With HSE06, we obtain for the (112̄0) face of rhombohedral Zr₂AlN in R3̄m (slab thickness = 8.0 Å) a calculated electronic band gap of 0.00 eV.
With HSE06, we obtain for rhombohedral Sc₂PbZrO₆ in R3 a calculated electronic band gap of 4.35 eV.
Calculations on Cs2Zn3Se4 in Ibam with HSE06 yield a calculated electronic band gap of 3.28 eV.
Calculations on cubic TiCoCuZn in F4̄3m with r²SCAN+SOC yield a calculated electronic band gap of 0.00 eV.
Calculations on rhombohedral CdS (cadmium(II) sulfide) in R3m with evGW@r²SCAN yield a calculated electronic band gap of 2.47 eV. Experimentally, CdS (P63mc) has a band gap of 2.42 eV.
With HSE06, we obtain for triclinic C₂₆H₃₄N₂O₄ in P1̄ a calculated electronic band gap of 2.95 eV.
With r²SCAN+rVV10, we obtain for monoclinic HgGaAlSe₂S₂ in C2 a calculated electronic band gap of 1.80 eV.
Calculations on tetragonal Sr₂CaZn₂ in P4/mbm with r2SCAN yield a calculated electronic band gap of 0.00 eV.
Calculations on tetragonal Sc₂FeAl₄Si₂ in I4/mmm with HSEsol yield a calculated electronic band gap of 0.00 eV.
Calculations on C14H18Br2At2N2 in P-1 (+1.5% uniaxial strain along [100]) with optB86b-vdW yield a calculated electronic band gap of 2.37 eV.
Calculations on monoclinic NpSbBr₆ in C2 with HSE06 yield a calculated electronic band gap of 3.18 eV.
Calculations on double perovskite cesium sodium iron chloride in Fm3̄m (structure optimized with r2SCAN+rVV10+U) with G0W0@HSE06 with spin-orbit coupling yield a calculated electronic band gap of 4.75 eV. As measured, it has a band gap of 2.48 eV (cubic ordered double perovskite, single crystal, 90 K, optical absorption).
With HSE06, we obtain for the (010) face of orthorhombic ZrTi₃N₂ in Amm2 (slab thickness = 13.9 Å) a calculated electronic band gap of 0.00 eV.
Calculations on orthorhombic BaBiCuTe₃ in Pnma with HSE06 yield a calculated electronic band gap of 1.24 eV.
Calculations on cubic Mn₂PdS₄ in Fd3̄m with r2SCAN yield a calculated electronic band gap of 0.00 eV.
Calculations on monoclinic AlAsSe₄ in C2/c with HSE06 yield a calculated electronic band gap of 1.63 eV.
With r2SCAN, we obtain for CuPN2 in I-42d (-0.8% biaxial strain in the (100) plane) a calculated electronic band gap of 2.13 eV.
With AM05, we obtain for rhombohedral Pb₇Si in R3m a calculated electronic band gap of 0.00 eV.
Calculations on orthorhombic V₄AlGa in Cmmm with OFR2 yield a calculated electronic band gap of 0.00 eV.
With HISS, we obtain for tetragonal Zr₃Cu in P4/mmm a calculated electronic band gap of 0.00 eV.
Calculations on ZrGeO4 in Cmmm with TPSS yield a calculated electronic band gap of 1.42 eV.
With HSE06, we obtain for the (100) face of monoclinic TiTa₂Nb₂ in C2/m (slab thickness = 20.0 Å) a calculated electronic band gap of 0.00 eV.
Calculations on cubic Hf₃TiN₄ in Pm3̄m with HSE06 yield a calculated electronic band gap of 0.00 eV.
With r²SCANh, we obtain for ScP in F-43m a calculated electronic band gap of 2.48 eV. In the lab, ScP (Fm-3m) shows a band gap of 1.1 eV.
With HSE06, we obtain for BaCu2Si in Pmmn (on the lattice of BaNi2Si) a calculated electronic band gap of 0.00 eV.
Calculations on triclinic Ag₅PtCl₁₂ in P1̄ with HSE06 yield a calculated electronic band gap of 1.14 eV.
With r2SCAN, we obtain for orthorhombic Gd₂NiZn₃ in Pmm2 ([010] axis strained uniaxially by +0.75%) a calculated electronic band gap of 0.00 eV.
Calculations on orthorhombic V₂RuGa in Immm with r2SCAN yield a calculated electronic band gap of 0.00 eV.
With mTASK, we obtain for monoclinic Pb₂Cd₂SSe₃ in Pm (+2.4% shear, axes [001] and [010]) a calculated electronic band gap of 1.29 eV.
With HSE06, we obtain for tetragonal ZrSn₃O₈ in I4̄2m a calculated electronic band gap of 3.47 eV.
With r²SCAN+rVV10, we obtain for tetragonal KCdAs in P4/nmm a calculated electronic band gap of 0.65 eV.
With HSE06, we obtain for monoclinic Cu₃O₂(SO₄) in P2₁ a calculated electronic band gap of 2.50 eV.